crystal & symmetry & case & experiment & theory & remark & result \\
\hline
CrAsS3 & Pnma & T = 300 K & - & r2SCAN+rVV10 & - & single-grain lattice thermal conductivity κl (a axis, 100 nm grain) 1.5 W/(m·K); lattice thermal conductivity along the b axis within a single 100 nm grain 12 W/(m·K); intragrain lattice thermal conductivity along c for a grain size of 100 nm 0.89 W/(m·K) \\
YPd3Zn9 & C2/m & - & - & r2SCAN meta-GGA & - & L* 85; a* coordinate in CIELAB color space 0.00; color parameter b* 12; chroma C* 12 \\
Rb2TbScTe4 & P2/m & substitutional zirconium on the scandium site (Zr_Sc), Δμ at the growth limit of lowest defect ΔHf & - & r2SCAN+rVV10 with HSE06 band edges & - & formation energy (charge +1, Fermi level at VBM) -0.83 eV; formation energy (charge 0, Fermi level at VBM) 0.29 eV; formation energy (charge -1, Fermi level at VBM) 1.93 eV; formation energy (charge -2, Fermi level at VBM) 4.36 eV \\
bcc Cr & - & - & ordered moment = 0.59 μB (bcc, spin-density-wave antiferromagnet, for Cr) & r2SCAN meta-GGA & - & max. atomic moment 2.52 μB; saturation magnetic polarisation Js 0.00 T; spin polarization ratio at the Fermi energy (absolute value) 0.00 %; energy of the lowest non-ferromagnetic order relative to the ferromagnetic state -257 meV per magnetic atom \\
BaCaSbF7 & P21/c & - & - & r2SCAN meta-GGA & without LO-TO splitting & ω_max(Γ) 510 1/cm \\
KNaS & Pnma & hydrogen interstitial (H_i) & - & DD-RSH-CAM & - & (+1/−1) thermodynamic transition level above the valence band edge 3.39 eV; (+1/−1) thermodynamic transition level below the conduction band edge 1.50 eV \\
Cu2HfTe2Se & C2/m & substitutional fluorine on the selenium site (F_Se), Δμ at the growth limit of lowest defect ΔHf & - & r2SCAN with HSE06 band edges & - & defect formation energy with EF halfway between the VBM and CBM 2.16 eV \\
ZrZn2Ge2 & Cmcm & - & - & r2SCAN, from the optical spectrum & - & Drude plasma frequency 3.73 eV \\
Bi3S4Cl & P21/m & - & - & an optimally tuned hybrid (PBE-based, with a spin-orbit correction) & - & theoretical optimally tuned hybrid-functional separation between the lowest direct gap and the fundamental gap 0.03 eV \\
PtGe2O6 & P42/mnm & temperature: 300 & - & r2SCAN meta-GGA & - & largest eigenvalue of κ_lat (r2SCAN, phonon BTE, T = 300 K) 44.21 W/(m·K); κL (avg., isotopically pure, 300 K, r2SCAN-BTE) 37.13 W/(m·K); fractional four-phonon contribution to the inverse lifetime of heat-carrying phonons at 300 K from Boltzmann transport theory at the r2SCAN level 3.5 %; phonon MFP at 50% of cumulative κL at 300 K from the Boltzmann transport equation with r2SCAN 90.1 nm; r2SCAN phonon thermal conductivity in the a direction at 300 K from Boltzmann transport theory 31.77 W/(m·K); r2SCAN lattice thermal conductivity κL in the b direction at 300 K from the phonon Boltzmann equation 31.77 W/(m·K) \\
CaMgAsF & P4/nmm & - & - & r2SCAN meta-GGA & - & bulk modulus 57 GPa \\
Ba4AsBr5 & Immm & - & - & HSE06 hybrid DFT & - & theoretical VBM–CBM gap 2.20 eV \\
Th2N2Te & I4/mmm & - & - & r2SCAN meta-GGA & - & Pugh's ratio B/G 2.04; longitudinal sound velocity vL 3.88 km/s; shear sound velocity 2.11 km/s; average acoustic velocity 2.35 km/s; Debye temperature (ΘD) 249 K; theoretical minimum κL 0.57 W/(m·K) \\
MgCd2S2Se & Imm2 & pressurized to 3 GPa & - & r2SCAN meta-GGA & - & min. optical phonon freq. at Γ (imag. as negative) 44.77 1/cm \\
YCuZn & P-62m & - & - & r2SCAN meta-GGA & - & volume per atom 18.6 Å3/atom \\
Li2ZnSnS4 & Pc & - & - & r2SCAN meta-GGA & - & max. EO coefficient rij 2.09 pm/V; largest EO figure of merit n³r 21.4 pm/V; maximum electro-optic figure of merit n³r/ε (ε along the field) 2.79 pm/V \\
YRh4Ag & F-43m & - & - & r2SCAN meta-GGA & - & real part of the dielectric function at 633 nm -10; ε2 at 633 nm 17 \\
Al0.875Ga0.125P/GaP on GaP(001) & - & - & - & HSE06+SOC & - & Ec(second layer) - Ec(first layer) 0.534 eV; Ev(first layer) - Ev(second layer) -0.519 eV; theoretical bandgap of the first layer 2.203 eV; theoretical bandgap of the second layer 2.218 eV \\
AlGa3N4 (010) [wurtzite (11-20)] covered by Ba3P2O8 (01-15) & - & - & - & r2SCAN+rVV10 & - & work of separation W_sep 0.95 J m-2; shortest distance across the interface 1.82 Å; potential step due to the interface dipole -1.22 eV \\
LiCoP2O7 & P21 & - & - & r2SCAN+U shifted to the HSE06 gap & - & long-wavelength refractive index 1.79; electronic dielectric constant 3.19; optical constant n at 589 nm 1.88; static electronic birefringence 0.124; Δn(589 nm) 0.185; Abbe value 7.3 \\
defect chalcopyrite ZnGa2S4 & - & sulfur antisite on the zinc site (S_Zn) & - & r2SCAN with HSE06 band edges & further charges may be stable & PL band width W(300 K) for hole capture by the -1 state 0.55 eV \\
SrC2N2Se2 & C2/c & - & - & GGA-PBEsol & - & volume per atom 20.1 Å3/atom \\
CaSc2Ni2 & P4/mbm & - & - & r2SCAN meta-GGA & - & imaginary part of the dielectric constant due to interband transitions at 3 eV 12; imaginary part of the dielectric constant due to interband transitions at 5 eV 5.4 \\
WF6 & Pnma & - & - & r2SCAN+rVV10 & - & b-axis hole mass mh,b 7.8 m_0; effective mass of holes in the c direction 19 m_0; a-axis hole effective mass 23 m_0 \\